* NiAl (nickel monoaluminide) (P3m1), (11-20) face, 8.2 Å thick layer: PBEsol work function 4.3 eV; vs experiment: NiAl (Pm-3m): work function 4.8 eV (single crystal, (110) face)
* MgCu4Sn-type Ni₄MgPr: r²SCAN rms displacement along one axis at 298 K (Pr) 0.078 Å, rms displacement along one axis at 298 K (Mg) 0.099 Å, rms displacement along one axis at 298 K (Ni) 0.081 Å
* Ac6CdGe2S14 (P3): r²SCAN+rVV10 volume 26 Å³/atom
* IrPd₂O₆ (Pnnm): r²SCAN (remark: metallic, and in good metals electrons carry most of the heat) bulk over shear modulus 2.25, longitudinal sound speed 6.14 km/s, transverse sound speed 3.24 km/s, mean sound speed 3.63 km/s, Debye temperature 491 K, minimum lattice thermal conductivity 1.5 W/(m K)
* CrLiFr₂F₆ (P-3m1): r²SCAN+U shifted to the HSE06 gap onset of direct absorption at 1 per μm 8.33 eV, calculated onset above band gap 2.34 eV, onset of direct absorption at 10 per μm 8.49 eV, direct absorption at 589 nm 0.00 per μm, efficiency of an ideal solar cell 0.5 μm thick by direct absorption 0.0 %
* Pd₄Sr₂LiAs₃ (P-4m2): r²SCAN states at the Fermi level per eV per atom of its element (Sr 4d) 0.32, states at the Fermi level per eV per atom of its element (Pd 4d) 0.40, states at the Fermi level per eV per atom of its element (As 4s) 0.037, states at the Fermi level per eV per atom of its element (As 4p) 0.57
* ZnAu₃Sr₂ (Fmmm): r²SCAN volume 25 Å³/atom
* Y₂SiI₂ (R-3m): r²SCAN+rVV10 electron mass (in the ab plane) 0.24 m_e, electron mass (along c) 7.7 m_e
* In₃CuSc₄ (P4/mmm): r²SCAN bulk modulus 77 GPa
* InAuMgCa (C2/m): r²SCAN colour CIELAB (L*) 81, colour CIELAB (a*) 0.00, colour CIELAB (b*) -3, colour CIELAB (C*) 3
* BeBaBr₄ (Pnna): r²SCAN+rVV10 electron mass (along b) 1.1 m_e, electron mass (along c) 1.4 m_e, electron mass (along a) 1.7 m_e
* PtCo₃ (Cmmm): r²SCAN electrons per atom (filled shells, Co 3d) 7.7, band centre from the Fermi level (filled shells, Co 3d) -2.88 eV, electrons per atom (filled shells, Pt 5d) 9.0, band centre from the Fermi level (filled shells, Pt 5d) -4.33 eV
* Al₂AuAgO₄ (P-6m2): HSE06 calculated least direct gap 2.71 eV, calculated band gap with spin-orbit coupling 1.37 eV, calculated least direct gap with spin-orbit coupling 2.47 eV
* Ca2HfO4 (Pbca), at 300 K: r²SCAN median free path (heat carriers) 32 nm, median speed (heat carriers) 2.9 km/s, median lifetime (heat carriers) 11 ps
* SrCdGe (Pnma): r²SCAN shear modulus 30.3 GPa, Young's modulus 75.4 GPa, Poisson ratio 0.24, density 5.89 g/cm³, hydrostatic bulk modulus 48.5 GPa, universal anisotropy index 0.65
* PbCu₄Se₄O₁₂Br₂ (C2/c): r²SCAN volume 16 Å³/atom
* HfZrO (P21/c), (302) surface: r²SCAN surface energy 2.0 J/m2
* SnPdS₃ (C2/m), electrons as charge carriers: HSE06 + spin-orbit coupling Seebeck coefficient at 600 K (doping 1e+18 per cm³) -564 μV/K, Seebeck coefficient at 600 K (doping 1e+19 per cm³) -367 μV/K, Seebeck coefficient at 600 K (doping 1e+20 per cm³) -184 μV/K, Seebeck coefficient at 600 K (doping 1e+21 per cm³) -75 μV/K
* Nb₃C (P6₃22): r²SCAN density 7.82 g/cm³, energy above competing phases 123 meV/atom, cohesive energy 7.05 eV/atom, states at Fermi level 0.59 per eV per atom
* cubic yttrium oxide, interstitial hydrogen paired with a nitrogen dopant on an oxygen site (Hᵢ–N_O): HSE06 (remark: the host may rearrange around N_O–H_i(+5); N_O–H_i(+5) may not be converged) binding energy (positive if they attract) (Fermi level at the host's own trapped hole's level) -1.09 eV
* Ca5TaN5 (Pbcm), at 600 K: r²SCAN median free path (heat carriers) 14 nm, median speed (heat carriers) 3.1 km/s, median lifetime (heat carriers) 3.9 ps
* Al₃AgSr (I4mm): r²SCAN formation energy -0.3 eV/atom
* ZnIrCl6 (C2): r²SCAN+rVV10 formation energy -1.0 eV/atom
* Lu₃Li₂NaS₆ (C2/m): PBEsol (remark: doubtful) mean electron effective mass 0.44 m_e